According to DFT-PBE, NaUN2 (#166) has a density of 7.86 g/cm³, an energy above competing phases of -5 meV/atom, a cohesive energy of 5.48 eV/atom and a states at Fermi level of 0.94 per eV per atom.
According to DFT-r2SCAN, Li2Sr2H5Cl (#99) has a highest vibration at Γ, without the longitudinal shift of 1156 cm⁻¹, a frequency of the strongest infrared line of 542 cm⁻¹, a share of the strongest infrared line in the strength of all of 28 %, a strength of the strongest infrared line of 3827 km/mol per formula unit and a strength per volume of all the infrared lines of 95.52 km/mol per Å³.
According to r2SCAN+U, Li3Ni2AlO6 (#12) has a volume of 8 Å³/atom.
According to DFT-HSE06, YTeBr (#11) has a calculated band gap of 2.2 eV.
According to r2SCAN with independent particles and HSE06's gap, Ca2CuZn2P3 (P63/mmc) (gap: HSE06, wavelength: 589, thickness: 500) has an electronic permittivity by independent particles of 9.56.
At the VASP (PBEsol with hybrid band edges) level, AlAs–GaAs alloy (40% GaAs) doped with Cd to 10^18.43 cm⁻³ and grown at 500 °C at anion share 0.3 shows a log10 of the holes per cm³ of 17.32 and a supersaturation of 0.577 eV.
At the PET-OMAD-S (machine-learned potential) level, TiGeSiO6 (#3) (-2% [010] uniaxial strain) shows an energy relative to the unstrained cell of 1.137 meV/atom and a uniaxial stress, positive in tension of -1.075 GPa.
According to DFT-r2SCAN, 4H hexagonal Ag has a volume of 17 Å³/atom. As measured, it has a volume of 18.04 Å³/atom (diffraction).
At the rev-vdW-DF2 level, CsInCl3 (#225) shows a net magnetic moment of 0.0 μB/atom.
According to DFT-r2SCAN, RbTaO3 (#38) has an electronic permittivity of 4.78, a lowest optical vibration at Γ of 8 cm⁻¹, a highest vibration at Γ, with the longitudinal shift of 749 cm⁻¹ and a mean frequency of the polar vibrations of 8 cm⁻¹.
According to DFT-r2SCAN, RuBe2 (#227) has a largest atomic moment of 0.65 μB, a magnetisation of 0.26 T, a size of the spin polarisation at Fermi level of 39 % and a lead of parallel spins over the best other order of 15 meV per magnetic atom.
According to GW (G₀W₀@PBEsol), wurtzite BeO (under biaxial strain of -1.5% in the (0001) plane, other dimensions fixed) has a calculated band gap of 10.7 eV. Measurements on unstrained BeO (wurtzite, P63mc) find a band gap of 10.6 eV.
According to DFT (LDA), ScCu2Al (#225) has a bulk modulus of 129 GPa.
At the r2SCAN+rVV10 level, Tl3SbSe4 (#217) shows a net magnetic moment of 0.0 μB/atom.
According to DFT-PBE, InAl3As4 (#215) has a volume of 25 Å³/atom.
According to GFN1-xTB (tight binding), SiGe (#187) ((0001)-plane biaxial strain: +1.2%) has an energy relative to the unstrained cell of 3.284 meV/atom and a mean in-plane stress, positive in tension of 1.847 GPa.